Calculated properties

Within PET-OMAD-S (machine-learned potential), N2 Na1 Sb1 (space group R3̄m, no. 166) is found to have a lowest optical phonon at the zone centre (negative if imaginary) of 135.7 cm⁻¹, a mean linear thermal expansion coefficient at 300 K of 10.63 10⁻⁶/K, a thermal expansion coefficient across the c axis at 300 K of 8.980 10⁻⁶/K, a thermal expansion coefficient along the c axis at 300 K of 13.94 10⁻⁶/K, a mean Grüneisen parameter at 300 K of 1.211 and a heat capacity at constant pressure at 300 K of 79.20 J/(mol K).

Within PBEsol, Ca1 Cu1 La1 Pd1 (space group F4̄3m, no. 216) is found to have a lowest optical phonon at the zone centre (negative if imaginary) of 58.75 cm⁻¹, a mean linear thermal expansion coefficient at 300 K of 14.77 10⁻⁶/K, a mean Grüneisen parameter at 300 K of 1.524, a heat capacity at constant pressure at 300 K of 101.20 J/(mol K) and an entropy at 298.15 K of 186.16 J/(mol K).

Within r2SCAN, yttrium orthoaluminate (YAlO3) (space group P2₁/m, no. 11) is found to have a lowest optical phonon at the zone centre (negative if imaginary) of 92.43 cm⁻¹, a mean linear thermal expansion coefficient at 300 K of 3.561 10⁻⁶/K, a mean Grüneisen parameter at 300 K of 0.675, a heat capacity at constant pressure at 300 K of 90.10 J/(mol K) and an entropy at 298.15 K of 80.80 J/(mol K). In experiments on YAlO3 (Pnma), the linear thermal expansion coefficient is 8.2 10⁻⁶/K and the heat capacity is 91.3 J/(mol K) (298 K, quoted from Aggarwal et al.).

Bi1 Ir1 Te1 (space group P2₁3, no. 198) was studied in r2SCAN, where its lowest optical phonon at the zone centre (negative if imaginary) equals 78.12 cm⁻¹, its mean linear thermal expansion coefficient at 300 K equals 7.400 10⁻⁶/K, its mean Grüneisen parameter at 300 K equals 1.583, its heat capacity at constant pressure at 300 K equals 72.90 J/(mol K) and its entropy at 298.15 K equals 113.82 J/(mol K).

Within PBEsol, Ag2 Cd1 Si1 Te4 (space group I4̄2m, no. 121) is found to have a lowest optical phonon at the zone centre (negative if imaginary) of 27.83 cm⁻¹, a mean linear thermal expansion coefficient at 300 K of 5.331 10⁻⁶/K, a mean Grüneisen parameter at 300 K of 0.595, a heat capacity at constant pressure at 300 K of 191.76 J/(mol K) and an entropy at 298.15 K of 358.48 J/(mol K).

Mo3 Rh1 (space group Pm3̄n, no. 223) was studied in PET-OMAD-S (machine-learned potential), where its lowest optical phonon at the zone centre (negative if imaginary) equals 103.9 cm⁻¹, its mean linear thermal expansion coefficient at 300 K equals 7.743 10⁻⁶/K, its mean Grüneisen parameter at 300 K equals 2.310, its heat capacity at constant pressure at 300 K equals 96.16 J/(mol K) and its entropy at 298.15 K equals 135.72 J/(mol K).

Within r2SCAN, WC-type MoN (space group P-6m2) is found to have a lowest optical phonon at the zone centre (negative if imaginary) of 495.9 cm⁻¹, a mean linear thermal expansion coefficient at 300 K of 7.334 10⁻⁶/K, a thermal expansion coefficient across the c axis at 300 K of 6.060 10⁻⁶/K, a thermal expansion coefficient along the c axis at 300 K of 9.881 10⁻⁶/K, a mean Grüneisen parameter at 300 K of 2.405 and a heat capacity at constant pressure at 300 K of 41.56 J/(mol K).

Ge1 N2 Sr1 (space group I4̄2d, no. 122) was studied in r2SCAN, where its lowest optical phonon at the zone centre (negative if imaginary) equals 128.8 cm⁻¹, its mean linear thermal expansion coefficient at 300 K equals 8.489 10⁻⁶/K, its mean Grüneisen parameter at 300 K equals 1.283, its heat capacity at constant pressure at 300 K equals 77.32 J/(mol K) and its entropy at 298.15 K equals 86.20 J/(mol K).

Al1 Ga2 In1 Sb4 (space group I4̄, no. 82) was studied in PET-OMAD-S (machine-learned potential), where its lowest optical phonon at the zone centre (negative if imaginary) equals 48.40 cm⁻¹, its mean linear thermal expansion coefficient at 300 K equals 6.631 10⁻⁶/K, its mean Grüneisen parameter at 300 K equals 0.718, its heat capacity at constant pressure at 300 K equals 190.24 J/(mol K) and its entropy at 298.15 K equals 312.16 J/(mol K).

Within r2SCAN, bismuth oxytelluride (Bi2O2Te) (space group I4/mmm, no. 139) is found to have a lowest optical phonon at the zone centre (negative if imaginary) of 24.43 cm⁻¹, a mean linear thermal expansion coefficient at 300 K of 21.95 10⁻⁶/K, a thermal expansion coefficient across the c axis at 300 K of 18.54 10⁻⁶/K, a thermal expansion coefficient along the c axis at 300 K of 28.76 10⁻⁶/K, a mean Grüneisen parameter at 300 K of 2.768 and a heat capacity at constant pressure at 300 K of 120.20 J/(mol K).

Au1 Ca1 P1 (space group P6₃/mmc, no. 194) was studied in PET-OMAD-S (machine-learned potential), where its lowest optical phonon at the zone centre (negative if imaginary) equals 58.69 cm⁻¹, its mean linear thermal expansion coefficient at 300 K equals 17.05 10⁻⁶/K, its thermal expansion coefficient across the c axis at 300 K equals 11.71 10⁻⁶/K, its thermal expansion coefficient along the c axis at 300 K equals 27.73 10⁻⁶/K, its mean Grüneisen parameter at 300 K equals 1.778 and its heat capacity at constant pressure at 300 K equals 72.27 J/(mol K).

Al2 As3 In2 P1 (space group P4̄m2, no. 115) was studied in r2SCAN, where its lowest optical phonon at the zone centre (negative if imaginary) equals 58.81 cm⁻¹, its mean linear thermal expansion coefficient at 300 K equals 4.805 10⁻⁶/K, its mean Grüneisen parameter at 300 K equals 0.663, its heat capacity at constant pressure at 300 K equals 181.28 J/(mol K) and its entropy at 298.15 K equals 245.44 J/(mol K).

Cu2 Ga1 In1 O4 (space group C2/m, no. 12) was studied in PBEsol, where its lowest optical phonon at the zone centre (negative if imaginary) equals 94.21 cm⁻¹, its mean linear thermal expansion coefficient at 300 K equals 5.437 10⁻⁶/K, its mean Grüneisen parameter at 300 K equals 0.848, its heat capacity at constant pressure at 300 K equals 159.92 J/(mol K) and its entropy at 298.15 K equals 184.24 J/(mol K).

Within PET-OMAD-S (machine-learned potential), Al5 As2 P2 Sb1 (space group I4̄m2, no. 119) is found to have a lowest optical phonon at the zone centre (negative if imaginary) of 61.32 cm⁻¹, a mean linear thermal expansion coefficient at 300 K of 3.213 10⁻⁶/K, a mean Grüneisen parameter at 300 K of 0.423, a heat capacity at constant pressure at 300 K of 217.9 J/(mol K) and an entropy at 298.15 K of 274.2 J/(mol K).

Mg4 Se1 Te3 (space group Cmmm, no. 65) was studied in r2SCAN, where its lowest optical phonon at the zone centre (negative if imaginary) equals 44.27 cm⁻¹, its mean linear thermal expansion coefficient at 300 K equals 21.13 10⁻⁶/K, its mean Grüneisen parameter at 300 K equals 2.127, its heat capacity at constant pressure at 300 K equals 199.20 J/(mol K) and its entropy at 298.15 K equals 306.16 J/(mol K).

D019 titanium trialuminide (TiAl3) was studied in PBEsol, where its lowest optical phonon at the zone centre (negative if imaginary) equals 144.7 cm⁻¹, its mean linear thermal expansion coefficient at 300 K equals 11.86 10⁻⁶/K, its thermal expansion coefficient across the c axis at 300 K equals 12.47 10⁻⁶/K, its thermal expansion coefficient along the c axis at 300 K equals 10.65 10⁻⁶/K, its mean Grüneisen parameter at 300 K equals 1.612 and its heat capacity at constant pressure at 300 K equals 91.40 J/(mol K). In the lab, TiAl3 (I4/mmm) shows a linear thermal expansion coefficient of 13.5 10⁻⁶/K and a linear thermal expansion coefficient of 14 10⁻⁶/K. In the lab, TiAl3 (I4/mmm) shows a heat capacity of 90.48 J/(mol K) (powder, 298.15 K, adiabatic calorimetry).

Al2 Ru1 (space group I4/mmm, no. 139) was studied in PET-OMAD-S (machine-learned potential), where its lowest optical phonon at the zone centre (negative if imaginary) equals 235.4 cm⁻¹, its mean linear thermal expansion coefficient at 300 K equals 8.954 10⁻⁶/K, its thermal expansion coefficient across the c axis at 300 K equals 6.365 10⁻⁶/K, its thermal expansion coefficient along the c axis at 300 K equals 14.13 10⁻⁶/K, its mean Grüneisen parameter at 300 K equals 1.690 and its heat capacity at constant pressure at 300 K equals 65.94 J/(mol K). Experiment gives Al2 Ru1 (orthorhombic TiSi2 type, Fddd) a heat capacity of 62.01 J/(mol K) (ceramic, 300 K, laser flash).

Within PET-OMAD-S (machine-learned potential), N2 Ti1 W1 (space group Pmm2, no. 25) is found to have a lowest optical phonon at the zone centre (negative if imaginary) of 242.9 cm⁻¹, a mean linear thermal expansion coefficient at 300 K of 5.311 10⁻⁶/K, a mean Grüneisen parameter at 300 K of 1.598, a heat capacity at constant pressure at 300 K of 72.96 J/(mol K) and an entropy at 298.15 K of 60.12 J/(mol K).

half-Heusler HfIrBi was studied in r2SCAN, where its lowest optical phonon at the zone centre (negative if imaginary) equals 138.4 cm⁻¹, its mean linear thermal expansion coefficient at 300 K equals 7.018 10⁻⁶/K, its mean Grüneisen parameter at 300 K equals 1.758, its heat capacity at constant pressure at 300 K equals 73.23 J/(mol K) and its entropy at 298.15 K equals 117.90 J/(mol K).

Within PET-OMAD-S (machine-learned potential), CuAu-ordered copper aluminum disulfide (CuAlS2) is found to have a lowest optical phonon at the zone centre (negative if imaginary) of 98.47 cm⁻¹, a mean linear thermal expansion coefficient at 300 K of 5.761 10⁻⁶/K, a mean Grüneisen parameter at 300 K of 0.763, a heat capacity at constant pressure at 300 K of 87.20 J/(mol K) and an entropy at 298.15 K of 108.20 J/(mol K).

RuRh (space group P-6m2) was studied in r2SCAN, where its lowest optical phonon at the zone centre (negative if imaginary) equals 173.2 cm⁻¹, its mean linear thermal expansion coefficient at 300 K equals 7.117 10⁻⁶/K, its thermal expansion coefficient across the c axis at 300 K equals 6.806 10⁻⁶/K, its thermal expansion coefficient along the c axis at 300 K equals 7.739 10⁻⁶/K, its mean Grüneisen parameter at 300 K equals 2.286 and its heat capacity at constant pressure at 300 K equals 48.76 J/(mol K).

Within PET-OMAD-S (machine-learned potential), Ag1 Al3 (space group Cmcm, no. 63) is found to have a lowest optical phonon at the zone centre (negative if imaginary) of 69.66 cm⁻¹, a mean linear thermal expansion coefficient at 300 K of 19.42 10⁻⁶/K, a mean Grüneisen parameter at 300 K of 2.182, a heat capacity at constant pressure at 300 K of 96.52 J/(mol K) and an entropy at 298.15 K of 128.20 J/(mol K).

Hf1 Pd1 Si1 (space group Pnma, no. 62) was studied in r2SCAN, where its lowest optical phonon at the zone centre (negative if imaginary) equals 101.0 cm⁻¹, its mean linear thermal expansion coefficient at 300 K equals 8.155 10⁻⁶/K, its mean Grüneisen parameter at 300 K equals 1.903, its heat capacity at constant pressure at 300 K equals 69.00 J/(mol K) and its entropy at 298.15 K equals 89.97 J/(mol K).

Cu2 Li1 Si1 (space group Fm3̄m, no. 225) (5 GPa) was studied in PBEsol, where its lowest optical phonon at the zone centre (negative if imaginary) equals 155.4 cm⁻¹, its mean linear thermal expansion coefficient at 300 K equals 14.10 10⁻⁶/K, its mean Grüneisen parameter at 300 K equals 1.852, its heat capacity at constant pressure at 300 K equals 87.92 J/(mol K) and its entropy at 298.15 K equals 101.52 J/(mol K).

Ir2Rh (space group Immm) was studied in PET-OMAD-S (machine-learned potential), where its lowest optical phonon at the zone centre (negative if imaginary) equals 139.5 cm⁻¹, its mean linear thermal expansion coefficient at 300 K equals 6.492 10⁻⁶/K, its mean Grüneisen parameter at 300 K equals 2.442, its heat capacity at constant pressure at 300 K equals 72.09 J/(mol K) and its entropy at 298.15 K equals 98.07 J/(mol K).

Within PBEsol, Sc3YAl2N6 (space group P-3m1) is found to have a lowest optical phonon at the zone centre (negative if imaginary) of 97.02 cm⁻¹, a mean linear thermal expansion coefficient at 300 K of 8.657 10⁻⁶/K, a mean Grüneisen parameter at 300 K of 1.893, a heat capacity at constant pressure at 300 K of 229.9 J/(mol K) and an entropy at 298.15 K of 196.9 J/(mol K).

O8 Pb1 Si2 Sn1 (space group C2/m, no. 12) was studied in PET-OMAD-S (machine-learned potential), where its lowest optical phonon at the zone centre (negative if imaginary) equals 92.09 cm⁻¹, its mean linear thermal expansion coefficient at 300 K equals 5.310 10⁻⁶/K, its mean Grüneisen parameter at 300 K equals 1.204, its heat capacity at constant pressure at 300 K equals 213.0 J/(mol K) and its entropy at 298.15 K equals 189.6 J/(mol K).

Sr2Pb (space group Fm-3m) was studied in PBEsol, where its lowest optical phonon at the zone centre (negative if imaginary) equals 87.80 cm⁻¹, its mean linear thermal expansion coefficient at 300 K equals 16.33 10⁻⁶/K, its mean Grüneisen parameter at 300 K equals 1.268, its heat capacity at constant pressure at 300 K equals 75.21 J/(mol K) and its entropy at 298.15 K equals 151.56 J/(mol K).

Within PBEsol, N3 Y2 Zr1 (space group I4/mmm, no. 139) is found to have a lowest optical phonon at the zone centre (negative if imaginary) of 166.7 cm⁻¹, a mean linear thermal expansion coefficient at 300 K of 7.372 10⁻⁶/K, a mean Grüneisen parameter at 300 K of 1.716, a heat capacity at constant pressure at 300 K of 124.08 J/(mol K) and an entropy at 298.15 K of 120.90 J/(mol K).

Within PBEsol, Al2 As1 Sb1 (space group R3̄m, no. 166) is found to have a lowest optical phonon at the zone centre (negative if imaginary) of 97.16 cm⁻¹, a mean linear thermal expansion coefficient at 300 K of 15.13 10⁻⁶/K, a thermal expansion coefficient across the c axis at 300 K of 15.36 10⁻⁶/K, a thermal expansion coefficient along the c axis at 300 K of 14.66 10⁻⁶/K, a mean Grüneisen parameter at 300 K of 1.812 and a heat capacity at constant pressure at 300 K of 98.00 J/(mol K).

Within r2SCAN, Mo1 Ta1 W2 (space group Fm3̄m, no. 225) is found to have a lowest optical phonon at the zone centre (negative if imaginary) of 170.3 cm⁻¹, a mean linear thermal expansion coefficient at 300 K of 4.617 10⁻⁶/K, a mean Grüneisen parameter at 300 K of 1.597, a heat capacity at constant pressure at 300 K of 95.72 J/(mol K) and an entropy at 298.15 K of 126.48 J/(mol K).

Ir1 Mo1 Ti2 (space group Fm3̄m, no. 225) was studied in PET-OMAD-S (machine-learned potential), where its lowest optical phonon at the zone centre (negative if imaginary) equals 181.9 cm⁻¹, its mean linear thermal expansion coefficient at 300 K equals 7.866 10⁻⁶/K, its mean Grüneisen parameter at 300 K equals 1.826, its heat capacity at constant pressure at 300 K equals 93.44 J/(mol K) and its entropy at 298.15 K equals 116.32 J/(mol K).